Simulation summary

r2SCAN run on LaMnSi in P4/nmm finished: bulk modulus K = 61 GPa
r2SCAN run on cubic perovskite LaGaO3 finished: bulk modulus K = 200 GPa; vs experiment: LaGaO3 (Pnma): bulk modulus 172 GPa (isothermal equation of state from diffraction to 2.2 GPa)
PBEsol run on SnPb3S3Se in Pmmm finished: bulk modulus K = 59 GPa
r2SCAN+rVV10 run on Sc5Bi4Te in I4/m finished: bulk modulus K = 67 GPa
r2SCAN run on MnCu4In in P63mc finished: bulk modulus K = 127 GPa
r2SCAN run on ZrCuAu in P-6m2 finished: bulk modulus K = 142 GPa
EAM (force field) run on Pd5Pt4 in C2/m finished: bulk modulus K = 268 GPa
r2SCAN run on Mg5RhAu4 in P4/mmm finished: bulk modulus K = 99 GPa
PBEsol run on YScSn2 in Amm2 finished: bulk modulus K = 74 GPa
r2SCAN run on ScZrTi2N4 in R-3m finished: bulk modulus K = 262 GPa
r2SCAN+U run on La3CuO6 in P2/m finished: bulk modulus K = 128 GPa
r2SCAN+U run on V2B2O5 in Pna2_1 finished: bulk modulus K = 171 GPa
r2SCAN run on Hf2IrPtSnBi in Pmm2 finished: bulk modulus K = 150 GPa
r2SCAN run on alpha-NbO2 in I4_1/a finished: bulk modulus K = 237 GPa; vs experiment: bulk modulus 230 GPa (distorted rutile (alpha), powder, equation of state from x-ray diffraction)
r2SCAN+rVV10 run on Y6Bi5Sb in C2/m finished: bulk modulus K = 61 GPa
r2SCAN run on V3Co2Pt in P4/mmm, using the V3Rh2Pt cell parameters finished: bulk modulus K = 157 GPa
r2SCAN run on CeIrSn in P-62m finished: bulk modulus K = 124 GPa
SevenNet-l3i5 (machine-learned potential) run on Mn2Pb3Se2Te3 in R3m (remark: not the ground state) finished: bulk modulus K = 41 GPa
r2SCAN+U+rVV10 run on Ni2Mn3O8 in C2/m finished: bulk modulus K = 161 GPa
PBEsol run on RbNa4CuO2Se in P4/mmm finished: bulk modulus K = 34 GPa
MACE-MPA-0 (machine-learned potential) run on Pt3BiSb2 in Cmcm finished: bulk modulus K = 117 GPa
r2SCAN+rVV10 run on CaMg2P2 in P-3m1 finished: bulk modulus K = 63 GPa
r2SCAN run on Zr3GaC in Cmcm finished: bulk modulus K = 140 GPa
PBEsol run on TaW4Ru in P-3m1 finished: bulk modulus K = 303 GPa
r2SCAN run on MnRhGa in P3m1 finished: bulk modulus K = 157 GPa
r2SCAN run on wurtzite AlSb finished: bulk modulus K = 56 GPa; vs experiment: AlSb (F-43m): bulk modulus 59 GPa (polycrystal, 298 K)
PBEsol run on Pa4TiMo in P6/mmm finished: bulk modulus K = 135 GPa
r2SCAN run on GdAu2Si2 in I4/mmm finished: bulk modulus K = 125 GPa
r2SCAN run on Sr3AsN in Pnma finished: bulk modulus K = 51 GPa
r2SCAN run on LaY2Al9 in R-3m finished: bulk modulus K = 82 GPa
HSE06 run on Pt2NiIn in P4/mmm finished: bulk modulus K = 189 GPa
r2SCAN run on TiNb2C3 in P-3m1 finished: bulk modulus K = 295 GPa